DFT results

According to DFT (r2SCAN), Cu3MnCr8Se16 [R3m] has a magnetisation μ0M of 0.54 T and a spin polarisation at the Fermi level of 70 %. According to DFT (r2SCAN), Ba3Pd6In5 [Immm] has an unscreened plasma energy of the conduction electrons of 3.63 eV, a smallest eigenvalue of the unscreened plasma frequency tensor of 3.22 eV, a position of the lowest plasmon resonance of 10.05 eV, a negative of the ratio of the real to the imaginary part of the permittivity at 633 nm of 0.40, a solar energy absorption of an opaque layer of 38 % and a luminous transmittance of a 10 nm thick film of 35 %. According to PBEsol+DMFT at 600 K with a fixed double counting, TiW2Fe [Fm-3m] (double counting: fixed, bands: pbesol, kelvin: 600) has a magnetic-ion share of the DMFT DOS at the gap edge where that share is smaller (0 if gapless or if a wide band sets the gap) of 0.00 %. At the rSCAN level, LaYZn2Ga2 [P-3m1] shows an average DOS within approximately ±0.2 eV of the Fermi level of 0.455 states/eV per atom. At the DFT (r2SCAN) level, Ca3Pt7Zn2 [R-3m] shows a shear modulus G of 58.3 GPa, an elastic modulus (E) of 154 GPa, a Poisson's ratio of 0.32, a ρ of 12.3 g/cm³, a B of 145 GPa and a universal anisotropy index A^U of 0.36. According to hybrid DFT (HSE06), C10H10N6 [P-1] has a calculated smallest valence-to-conduction band separation at the same k-point of 5.52 eV and a bandgap calculated with spin–orbit coupling (SOC) of 5.51 eV. According to r2SCAN+rVV10 with HSE06 band edges, P4/mmm Ca3BN3(100) on P42/mnm MgH2(110) has a barrier height for holes going from Ca3BN3 to MgH2 of 4.03 eV and a barrier height for electrons going from MgH2 to Ca3BN3 of 0.446 eV. At the DFT (r2SCAN) level, TaVPt2 [P4/mmm] shows a Ta 5d projected DOS at the Fermi level (states/eV per Ta atom) of 0.57, a V 3d projected DOS at the Fermi level (states/eV per V atom) of 1.52 and a Pt 5d projected DOS at the Fermi level (states/eV per Pt atom) of 0.21. According to DFT (r2SCAN), CuZnGa2 [Cmcm] (-3% biaxial strain in (010), no Poisson relaxation) has a calculated Eg of 0.00 eV. At the DFT (r2SCAN) level, CaIrGe [Pnma] shows a 5d orbital population per Ir atom (occupied states) of 8.3, an occupied Ir 5d band center relative to the Fermi level of -2.60 eV, a 4s orbital population per Ge atom (occupied states) of 1.5, an occupied Ge 4s band center relative to the Fermi level of -9.15 eV, a 4p orbital population per Ge atom (occupied states) of 3.2 and an occupied Ge 4p band center relative to the Fermi level of -3.42 eV. According to rVV10, BiAsTe3 [R3m] has a heat of formation of -0.09 eV atom⁻¹. According to r2SCAN+rVV10 shifted to the HSE06 gap, Sr3SnSe4 [P4/mmm] has a long-wavelength refractive index of 2.92, an electronic part of the relative permittivity (εel) of 8.51, a n(589 nm) of 3.44, a birefringence Δn at long wavelengths of 0.541, an optical birefringence at 589 nm of 0.992 and a photon energy at which the direct absorption coefficient reaches 1 μm⁻¹ of 1.02 eV. At the r2SCAN shifted to the HSE06 gap level, Na4CuAgP2 [C2/m] shows a n(589 nm, E ⊥ ab) of 3.29, a nb(589 nm) of 2.81 and a na(589 nm) of 3.81. According to N12, Y5Ti3N8 [R-3m] (under uniaxial strain of -0.8% in the [1-100] direction) has an average DOS within approximately ±0.4 eV of the Fermi level of 0.278 states/eV per atom, an energy difference ΔE with respect to the unstrained lattice of 0.872 meV per atom and a uniaxial stress (tension positive) of -2.736 GPa. At the r2SCAN+rVV10 level, the tetragonal Zr2Si(211)/orthorhombic PtSi(101) interface shows a W_sep of 3.49 J/m^2, a shortest nearest-neighbor distance across the interface of 2.50 Å and a Φ(Zr2Si) − Φ(PtSi) of -0.998 eV. At the r2SCAN+rVV10 level, K2Sc2PaS6 [C2/m] shows a mean K Bader volume of 21.6 Å³, a mean Sc Bader volume of 10.3 Å³, a mean Pa Bader volume of 19.8 Å³ and a mean S Bader volume of 32.5 Å³. According to DFT (r2SCAN), HZO [P21] has a powder SHG coefficient of 4.51 pm/V, a maximum second-order NLO coefficient d for co-polarized fundamental and SH waves of 8.30 pm/V and a Miller coefficient of 0.078 pm/V. At the DFT (r2SCAN) level, Mg13Ga3 [Amm2] shows an unscreened plasma energy of the conduction electrons of 4.50 eV, a smallest eigenvalue of the unscreened plasma frequency tensor of 4.33 eV, a position of the lowest plasmon resonance of 11.80 eV, a negative of the ratio of the real to the imaginary part of the permittivity at 633 nm of 2.0, a solar energy absorption of an opaque layer of 14 % and a luminous transmittance of a 10 nm thick film of 18 %. According to DFT (r2SCAN), Ti5NiZn4 [P4/mmm] has a heat of formation of -0.26 eV atom⁻¹. According to r2SCAN+rVV10 with HSE06 band edges, a tetragonal BaTiO3(110)/cubic CaF2(110) stack has a barrier height for holes going from BaTiO3 to CaF2 of 3.11 eV and a barrier height for electrons going from CaF2 to BaTiO3 of -3.10 eV. At the r2SCAN+U level, NiHfAsO6 [P42nm] shows a mean Ni Bader volume of 8.0 Å³, a mean Hf Bader volume of 9.8 Å³, a mean As Bader volume of 5.9 Å³ and a mean O Bader volume of 11.8 Å³. In experiments on GeSe2 (I-42d), a = 5.731, c = 9.691 Å (powder X-ray diffraction). In experiments on GeSe2 (orthorhombic), the density is 4.345 g/cm³. At the DFT (r2SCAN) level, germanium diselenide [I-42d] shows a lattice parameter along the a axis of 5.957 Å, a c of 9.534 Å, a ρ of 4.526 g/cm³ and an average distance from each atom to its closest neighbor of 2.372 Å. According to DFT (PBEsol), In3GaAl2As6 [Cm] (-1.2% (001) biaxial strain) has an onset of the high-absorption region (α ≥ 10/μm) of 1.776 eV, an optical reflectivity at a wavelength of 589 nm of 41.90 %, a n(589 nm) of 4.338, an extinction coefficient k at 589 nm of 1.171, a n(193 nm) of 1.020 and an extinction coefficient k at 193 nm of 2.456. At the DFT (r2SCAN) level, RuSn2 [I4/mcm] shows a CIE 1976 lightness of 69, an a* value of 2, a CIELAB yellow-blue coordinate b* of -2 and a C*ab of 3.